{"compound": "C₉H₇BrCuN₃O₂(103)", "space_group": "No. 2", "system": "terminated by 2 H, with CuH beneath, from the bulk band edges", "method": "HSE06", "surface ionization energy [eV]": 5.3}
{"compound": "alpha-PdTi", "method": "r²SCAN", "volume [Å³ per atom]": 15, "experiment": "PdTi (Pm-3m): volume 16.08 Å³/atom (diffraction)"}
{"compound": "MoTaO₅", "space_group": "No. 15", "method": "r2SCAN+U", "elastic constant (C44) [GPa]": 45.4, "elastic constant (C55) [GPa]": 161, "elastic constant (C66) [GPa]": 58.5, "elastic constant (C15) [GPa]": 183, "elastic constant (C25) [GPa]": -64.3, "elastic constant (C35) [GPa]": 7.4}
{"compound": "CuLi₃B₃O₇", "space_group": "No. 2", "method": "r2SCAN+U", "magnetic moment [μB per atom]": 0.0}
{"compound": "DyY3V4O16", "space_group": "C222", "method": "r2SCAN shifted to the HSE06 gap", "remark": "4f levels left out", "onset of direct absorption at 1 per μm [eV]": 4.85, "calculated onset above band gap [eV]": 0.36, "onset of direct absorption at 10 per μm [eV]": 5.24, "direct absorption at 589 nm [per μm]": 0.00, "efficiency of an ideal solar cell 0.5 μm thick by direct absorption [%]": 0.0}
{"compound": "Heusler GaTaNi₂(111)", "system": "terminated by half a layer of Ga, with Ni beneath", "method": "r²SCAN", "tensile surface stress averaged over directions [N/m]": 1.7}
{"compound": "amorphous Al3O3N", "system": "H on O's site, mean over sites, Fermi level at the valence band's top, against H2 molecules and O2 molecules", "method": "HSE06", "remark": "this method failed its lab check in oxides; a learned potential made the glass", "formation energy (charge +1) [eV]": 2.42, "formation energy (charge 0) [eV]": 6.43, "formation energy (charge -1) [eV]": 9.70}
{"compound": "Nb₃Sc₁₁O₂₄", "space_group": "No. 1", "system": "F atom occupying an O lattice site (F(O)), Wyckoff position 1a at (0.31, 0.76, 0.12), chemical potentials most favourable to the defect", "method": "r2SCAN with HSE06 band edges", "remark": "further charges may be stable", "formation energy with Fermi level at valence band top (charge +1) [eV]": -3.25}
{"compound": "Sn₂CaSrO₆", "space_group": "No. 31", "method": "r²SCAN", "field gradient Vzz (Sr) [×10²¹ V/m²]": -5.67, "field gradient's asymmetry (Sr)": 0.43, "quadrupole coupling size (Sr) [MHz]": 41.8, "highest NQR line (Sr) [MHz]": 6.86, "field gradient Vzz (Ca) [×10²¹ V/m²]": -2.21, "field gradient's asymmetry (Ca)": 0.14}
{"compound": "Al₇GaN₈", "space_group": "No. 8", "method": "r²SCAN", "band gap's slope at 300 K (by thermal expansion) [meV/K]": -0.10, "band gap's zero point shift (by thermal expansion) [meV]": -76, "band gap's shift at 300 K (by thermal expansion) [meV]": -87}
{"compound": "Ga₄NiSr", "space_group": "No. 63", "method": "r²SCAN", "states at the Fermi level per eV per atom of its element (Sr 4d)": 0.29, "states at the Fermi level per eV per atom of its element (Ni 3d)": 0.33, "states at the Fermi level per eV per atom of its element (Ga 4s)": 0.056, "states at the Fermi level per eV per atom of its element (Ga 4p)": 0.25}
{"compound": "AuBa₂P", "space_group": "No. 225", "method": "vdW-DF2", "remark": "without LO-TO splitting", "highest zone-center phonon [cm⁻¹]": 125}
{"compound": "CdGeO₃", "space_group": "No. 167", "system": "fixed ZnGeO₃ cell", "method": "r²SCAN", "hole mass (harmonic mean over directions) [m_e]": 1.642}
{"compound": "AlAg₂Ca₅", "space_group": "No. 140", "method": "r²SCAN", "interband ε2 (0.5 eV)": 74, "interband ε2 (0.75 eV)": 49, "interband ε2 (1 eV)": 36, "interband ε2 (1.25 eV)": 27, "interband ε2 (1.5 eV)": 17, "interband ε2 (2 eV)": 8.8}
{"compound": "CuInTiTe3", "space_group": "Cmcm", "method": "r2SCAN+rVV10", "hydrostatic bulk modulus [GPa]": 37.0}
{"compound": "BaSrNiWO6", "space_group": "F-43m", "system": "(111) surface", "method": "r²SCAN", "remark": "may be polar", "surface energy [J/m²]": 1.6}